Computed values

AgPbSeF (P4/nmm) (-0.5% biaxial strain in the (001) plane) was studied in r2SCAN, where its lowest zone-center optical phonon frequency (negative if imaginary) equals 33.41 cm^-1, its ε∞ (isotropic average) equals 8.503 and its directionally averaged long-wavelength refractive index equals 2.916.
LaYNi4Sn2 (P-6m2) was studied in r2SCAN, where its mean net atomic charge of La from Bader analysis equals 1.44 e, its mean net atomic charge of Y from Bader analysis equals 1.69 e, its mean net atomic charge of Ni from Bader analysis equals -0.68 e and its mean net atomic charge of Sn from Bader analysis equals -0.22 e.
Within PBEsol, Zr2Ta3Cr (R-3m) (+2.4% uniaxial strain along [1-100]) is found to have an electronic density of states near the Fermi level (within about 0.2 eV) of 1.487 states/eV per atom, an energy difference ΔE with respect to the unstrained lattice of 4.508 meV atom⁻¹ and an axial stress under uniaxial loading (tensile positive) of 3.485 GPa.
Ti4MoC4 (I4/m) was studied in the RPA on formation and cohesion (on r²SCAN's orbitals) (remark: from hcp Ti), where its energy of formation from the elements within the RPA equals -0.75 eV per atom.
Within r²SCAN+rVV10, a randomly substituted solid solution of Sc2Te1.125Se1.875 (Fddd) is found to have an energy of mixing of 21.1 meV atom⁻¹, an interaction parameter Ω of 0.150 eV per shared site, a density of 4.87 g/cc and a deviation from Vegard's law, (V − V_Vegard)/V_Vegard of 0.3 %.
Within r2SCAN, Mg4Pd3Cu (R-3m) is found to have a density of 6.378 g/cc, a ⟨dNN⟩ of 2.717 Å, a cell parameter a of 4.452 Å, a lattice parameter c of 21.85 Å and an average nearest-neighbor distance at the 14-coordinate Cu site of 2.903 Å.
Within PBEsol, MgAuCl3 (R-3) is found to have a me* of 0.45 m0.
Within r2SCAN, DyCuPb (P6_3/mmc) is found to have an interband contribution to ε2 at 3 eV of 13 and an interband contribution to ε2 at 5 eV of 9.5.
tavorite Fe(SO4)F (C2/c) (at 300 K) was studied in r²SCAN+U, where its frequency at 50% cumulative lattice thermal conductivity equals 65 cm^-1.
Within r²SCAN+rVV10 shifted to the HSE06 gap, Re2O4Cl5 (P1) is found to have a theoretical onset–gap separation (E_onset − E_gap) of 0.60 eV, a photon energy hν at the 10 per micron onset of direct absorption of 3.70 eV, an absorption coefficient at 589 nm from direct transitions of 0.00 per μm and a limiting efficiency of a 0.5-micrometre-thick solar cell based on the direct absorption spectrum of 3.6 %.
Within HSE06 + spin-orbit coupling, conduction electrons in Ca3Si2P4 (P2_1/c) is found to have a Seebeck coefficient at 900 K and a carrier concentration of 1e+18 cm⁻³ of -661 μV/K, a Seebeck coefficient at 900 K and a carrier concentration of 1e+19 cm⁻³ of -463 μV/K, a Seebeck coefficient at 900 K and a carrier concentration of 1e+20 cm⁻³ of -268 μV/K and a Seebeck coefficient at 900 K and a carrier concentration of 1e+21 cm⁻³ of -94 μV/K.
Rb2AgBr2Cl2 (Pmm2) was studied in r²SCAN+rVV10, where its me* equals 5.50 m0.
TlGeGaF6 (P3) was studied in r2SCAN, where its formation energy equals -2.4 eV per atom.
Within HISS+SOC, a (100) slab of zircon-type LuVO4 (I4_1/amd) (3.5 Å film) (remark: doubtful: it includes the strain energy of another functional's geometry) is found to have a surface energy σ of 0.7 J m-2.
TlPuO(AsO4) (C2/c) was studied in r²SCAN+U, where its electric field gradient Vzz at Tl equals -11.8 ×10²¹ V/m², its asymmetry parameter η of the Tl EFG tensor equals 0.79, its electric field gradient Vzz at As equals 1.63 ×10²¹ V/m², its asymmetry parameter η of the As EFG tensor equals 0.21, its absolute value of the nuclear quadrupole coupling constant of arsenic equals 12.3 MHz and its highest pure quadrupole resonance frequency of arsenic equals 6.18 MHz.
Within r²SCAN+rVV10, TaNi2Te3 (P21/m) is found to have a 400–700 nm absorption cross section per volume of a sphere in water in the small-particle limit of 12 μm²/μm³ and a 700–1350 nm absorption cross section per volume of a sphere in water in the small-particle limit of 4.5 μm²/μm³.
The Ti vacancy in α-Bi2Ti4O11 (site 8f at 0.15 0.26 0.02) was studied in r²SCAN with HSE06 band edges (remark: further charges may be stable), where its (2+/+) CTL above the VBM equals 0.82 eV, its (2+/+) CTL below the CBM equals 2.78 eV, its (+/4-) CTL above the VBM equals 1.18 eV and its (+/4-) CTL below the CBM equals 2.41 eV.
Ag5TeO6 (C2/m) was studied in r2SCAN, where its theoretical Eg equals 0.0 eV.
Y2WO6 (P2_12_12_1) was studied in r2SCAN, where its band center of the strongest IR absorption equals 369 cm^-1, its integrated intensity of the strongest infrared absorption band equals 627 km/mol, its infrared intensity sum equals 9449 km/mol and its maximum polar-mode LO frequency ωLO equals 842 cm^-1.
Within r2SCAN, Ca4AuN2 (Cmcm) is found to have an electric field gradient Vzz at N of 1.05 ×10²¹ V/m², an asymmetry parameter η of the N EFG tensor of 0.04, an absolute value of the nuclear quadrupole coupling constant of nitrogen of 0.520 MHz and a highest pure quadrupole resonance frequency of nitrogen of 0.395 MHz.
Within r2SCAN, MgAs2O6 (P6_3/mcm) (at 600 K) is found to have an a-axis phonon thermal conductivity κph of 8.8 W/mK, a κL,b of 8.8 W/mK and a c-axis lattice thermal conductivity of 4.6 W/mK.
Within r2SCAN, Sc4TcTl3 (P4/mmm) is found to have a partial DOS of Sc 3d states at EF per eV and Sc atom of 0.79, a partial DOS of Tc 4d states at EF per eV and Tc atom of 0.47, a partial DOS of Tl 6s states at EF per eV and Tl atom of 0.030 and a partial DOS of Tl 6p states at EF per eV and Tl atom of 0.24.
Holes in PrBr3 (P63/m) was studied in HSE06, where its highest power factor normalised by the relaxation time at room temperature equals 30 ×10¹⁰ W/(m K² s), its highest power factor normalised by the relaxation time at 600 K equals 46 ×10¹⁰ W/(m K² s) and its highest power factor normalised by the relaxation time at 900 K equals 51 ×10¹⁰ W/(m K² s).
CsCuIBr6 (P1) was studied in r²SCAN+rVV10, where its E above hull equals 62 meV atom⁻¹, its atomization energy per atom equals 2.29 eV per atom, its density equals 4.20 g/cc and its formation energy E_f calculated with spin–orbit coupling (SOC) equals -0.598 eV per atom.
Fe3TiSn2(PO4)6 (R3) was studied in r²SCAN+U, where its mean phonon frequency equals 470 cm^-1, its TD derived from the average phonon frequency equals 901 K, its width of the widest forbidden frequency range between phonon bands equals 256 cm^-1, its ZPVE equals 87.4 meV atom⁻¹ and its cv at 298 K equals 0.587 J g⁻¹ K⁻¹.
Cu-site vanadium in SrCuSbOSe2 (P2_1/m) was studied in r²SCAN with HSE06 band edges (remark: further charges may be stable), where its full width at half maximum of the emission band at room temperature for hole capture at charge +1 equals 0.37 eV.
Experiment gives GeO (amorphous) a refractive index of 1.78. Within r²SCAN+rVV10 shifted to the HSE06 gap, GeO (Pmn2_1) is found to have a refractive index na at 589 nm of 2.75, a refractive index along the b axis at 589 nm of 2.46 and a real part of the refractive index for E ∥ c at 589 nm of 2.85.
YIrSi3 (I4mm) was studied in PBEsol, where its mean atomic volume equals 17 Å³ per atom.
ZnIn2Te3Se (P1) was studied in r²SCAN+rVV10, where its mean net atomic charge of Zn from Bader analysis equals 0.63 e, its mean net atomic charge of In from Bader analysis equals 0.88 e, its mean net atomic charge of Te from Bader analysis equals -0.54 e and its mean net atomic charge of Se from Bader analysis equals -0.78 e.
Within PET-OMat-S (machine-learned potential), the neutral Na vacancy in CsNa2Bi (R-3m) (32-atom cell, from the pure elements) is found to have an E_f of 0.8 eV.
When YNbO4 (monoclinic fergusonite, C2/c) is measured, the band gap is 4.56 eV (powder, 300 K, diffuse reflectance). YNbO4 (I4_1/amd) was studied in HSE06, where its theoretical Eg equals 5.7 eV.
orthorhombic PtGe was studied in r2SCAN, where its bare Drude plasma energy equals 4.54 eV, its lowest bare plasma energy over all polarisations equals 4.27 eV, its ħω of the lowest plasmon equals 19.15 eV, its solar-weighted absorptance of an optically thick sample equals 46 %, its visible light transmittance of a 10 nm film equals 21 % and its spectral width of the hyperbolic regime equals 0.00 eV.